Experiments find that MnB (Pnma, Z = 4, room-temperature XRD) has a unit-cell volume of 69.01 Å³. Experiment gives SiO2 (P63/mmc, Z = 4, diffraction) a unit-cell volume of 182.8 Å³. Experiments find that NiS (millerite, R3m, hexagonal axes, Z = 9) has a unit-cell volume of 252.4 Å³. Experiment gives Tb2CuGe4O12 (P-1, Z = 1, diffraction) a unit-cell volume of 253.2 Å³. Experiment gives CaGe2O5 (P-1, Z = 2, diffraction) a unit-cell volume of 181.7 Å³. Experiment gives HoHg2 (P6/mmm, Z = 1, diffraction) a unit-cell volume of 69.2 Å³. Experiment gives Cs2PO3F (Pnma, Z = 4, 240 K, diffraction) a unit-cell volume of 585.1 Å³. Experiment gives CsDyZnTe3 (Cmcm, Z = 4, 153 K, diffraction) a unit-cell volume of 851.1 Å³.